DFT results

r2SCAN meta-GGA gives SnCu2Te2S [Imm2] a net moment of 0.0 μB per atom. r2SCAN meta-GGA predicts that GaAu5Pd6 [Immm] has an interband ε2 (0.5 eV) of 26, an interband ε2 (0.75 eV) of 31, an interband ε2 (1 eV) of 34, an interband ε2 (1.25 eV) of 31, an interband ε2 (1.5 eV) of 30 and an interband ε2 (2 eV) of 17. B3LYP predicts that iridarsenite (IrAs2) has a volume of 18 Å³ per atom. When IrAs2 (P21/c) is measured, the volume is 17.34 Å³/atom (diffraction). r2SCAN+U predicts that Ir2Cu2Ca5O12 [P1] has an energy above hull of 86 meV/atom, a density of 5.59 g/cm³ and a formation energy with spin-orbit coupling of -2.049 eV/atom. r2SCAN meta-GGA predicts that Rb2PO3F [Pnma] has a shear modulus of 11.8 GPa, a Young's modulus of 31.2 GPa, a Poisson ratio of 0.32, a density of 3.52 g/cm³, a hydrostatic bulk modulus of 29.4 GPa and a universal anisotropy index of 0.84. r2SCAN meta-GGA gives AlGa2Cu2Sr [Cmcm] a nearest neighbours (Cu–Ga) of 2.47 Å, a nearest neighbours (Cu–Al) of 2.54 Å and a nearest neighbours (Sr–Ga) of 3.28 Å. HSE06+SOC gives conduction electrons in Pb2Mg2Ba [P4/nmm] a Seebeck coefficient at 600 K (doping 1e+18 per cm³) of -38 μV/K, a Seebeck coefficient at 600 K (doping 1e+19 per cm³) of -37 μV/K, a Seebeck coefficient at 600 K (doping 1e+20 per cm³) of -33 μV/K and a Seebeck coefficient at 600 K (doping 1e+21 per cm³) of -9 μV/K. HSE06+SOC predicts that CaRhIn4 [Pmma] has a undoped Seebeck coefficient (c, 300 K) of 0 μV/K, a undoped Seebeck coefficient (c, 600 K) of -1 μV/K and a undoped Seebeck coefficient (c, 900 K) of -1 μV/K. r2SCAN+rVV10 gives Sn4As3 [R-3m] a mean Bader basin volume (Sn) of 23.9 Å³ and a mean Bader basin volume (As) of 26.3 Å³. r2SCAN+SOC predicts that CrMn2SrF8 [Cmmm] has an orbital moments (spins along b, Cr) of -0.036 μB. r2SCAN+U gives BaCrP2O7 [P-1] a bulk modulus of 61 GPa. r2SCAN meta-GGA gives Gd3CCl3 [I4_132] a states at the Fermi level of 0.24 per eV per atom. r2SCAN meta-GGA predicts that Ni5Mg7Y [Imm2] has an interband ε2 (0.5 eV) of 104, an interband ε2 (0.75 eV) of 54, an interband ε2 (1 eV) of 32, an interband ε2 (1.25 eV) of 26, an interband ε2 (1.5 eV) of 22 and an interband ε2 (2 eV) of 15. r2SCAN meta-GGA gives Ba2PbWO6 [C2/m] a nearest neighbours (W–O) of 1.93 Å, a nearest neighbours (Pb–O) of 2.48 Å and a nearest neighbours (Ba–O) of 2.67 Å. r2SCAN meta-GGA predicts that Au4PdNb5 [P4/mmm] has an absorption of a small sphere in water (400 to 700 nm) of 16 μm²/μm³ and an absorption of a small sphere in water (700 to 1350 nm) of 4.5 μm²/μm³. r2SCAN shifted to the HSE06 gap predicts that ZrPt2O6 [P-31m] has a refractive index at long wavelengths of 2.51, an electronic permittivity of 6.28, a refractive index at 589 nm of 2.63, a birefringence at long wavelengths of 0.172, a birefringence at 589 nm of 0.190 and a Abbe number of 15. r2SCAN+rVV10 with the gap of HSE06, with independent particles gives ZnGe2B12 [Pnma] a film's extinction coefficient k at 633 nm of 0.00 and a film's refractive index n at 633 nm of 3.07. r2SCAN meta-GGA predicts that CoFeSb2 [P-3m1] has a shear modulus of 61 GPa and a Young's modulus of 153 GPa. r2SCAN+rVV10 predicts that C6H12N5NaO5 [P-1] has an elastic constant (C24) of 1.5 GPa, an elastic constant (C25) of 0.3 GPa, an elastic constant (C26) of 1.1 GPa, an elastic constant (C34) of -8.4 GPa, an elastic constant (C35) of -12.1 GPa and an elastic constant (C36) of 1.2 GPa. r2SCAN+rVV10 with HSE06 band edges predicts that a cubic NbN(100) contact to cubic ZnSe(110) (remark: this method failed a lab check: a barrier's change between two metals on one substrate) has an electron barrier of 0.674 eV and a hole barrier of 1.67 eV. HSE06+SOC predicts that electrons in Sn3Se2S2 [C2/m] has a highest power factor over relaxation time (300 K) of 8.0 ×10¹⁰ W/(m K² s), a highest power factor over relaxation time (600 K) of 23 ×10¹⁰ W/(m K² s) and a highest power factor over relaxation time (900 K) of 37 ×10¹⁰ W/(m K² s). r2SCAN+rVV10 gives a (001)-oriented surface of C26H24MnN6O2S2 [P-1] (terminated by half a plane of Mn over H, CN, N, C, C2H and HN) a surface energy of 0.6 J/m². r2SCAN+rVV10 shifted to the HSE06 gap gives C16H16N4O4 [P-1] a refractive index at long wavelengths of 1.85, an electronic permittivity of 3.41, a refractive index at 589 nm of 1.91, a birefringence at long wavelengths of 0.481, a birefringence at 589 nm of 0.549 and a Abbe number of 18. r2SCAN meta-GGA gives La2TeO6 [P212121] an elastic constant (C44) of 40.2 GPa, an elastic constant (C55) of 51.0 GPa and an elastic constant (C66) of 60.4 GPa. PBE0 predicts that the Si-Ga pair (Si_Hf–Ga_Hf) in ordered Hf0.5Zr0.5O2 [Pc] (an ordered alloy) has a transition level above valence band (0/-1) of 1.52 eV. HSE06+SOC gives holes in K2NaN3H6 [P4_2/m] (remark: The holes are so heavy that they may hop rather than move in bands, which the calculation assumes) a Seebeck coefficient at 600 K (doping 1e+18 per cm³) of 796 μV/K, a Seebeck coefficient at 600 K (doping 1e+19 per cm³) of 598 μV/K, a Seebeck coefficient at 600 K (doping 1e+20 per cm³) of 400 μV/K and a Seebeck coefficient at 600 K (doping 1e+21 per cm³) of 205 μV/K. r2SCAN meta-GGA predicts that IrCa2K2O6 [C2/m] has a mean field temperature of 45 K, a Curie Weiss temperature of -73 K, a magnon bandwidth of 10 meV and a fastest magnon speed of 7.0 km/s. r2SCAN meta-GGA gives Ba3SrTa2O9 [P63/m] a mean on site force constant (Ba) of 88 N/m, a mean on site force constant (Sr) of 157 N/m, a mean on site force constant (Ta) of 573 N/m and a mean on site force constant (O) of 184 N/m. DFT (PBEsol) predicts that Rh3Lu3Li2NaSb3 [Imm2] (remark: doubtful) has a mean electronic relative permittivity of 20.47 and a long-wavelength refractive index (mean over directions) of 4.524. r2SCAN meta-GGA predicts that a (110)-oriented surface of wurtzite-derived Mg2SbN3 has a surface energy of 1.8 J/m². r2SCAN meta-GGA predicts that InRuO4 [Cmmm] has a density of 6.50 g/cm³, an energy above competing phases of 44 meV/atom and a cohesive energy of 4.67 eV/atom. r2SCAN with HSE06 band edges gives substitutional La on the Sr site (La_Sr) in scheelite WSrO4 [I4_1/a] (in the growth that favours it most) (remark: further charges may be stable) a formation energy with Fermi level at valence band top (charge +1) of -4.15 eV and a formation energy with Fermi level at valence band top (charge 0) of 0.50 eV.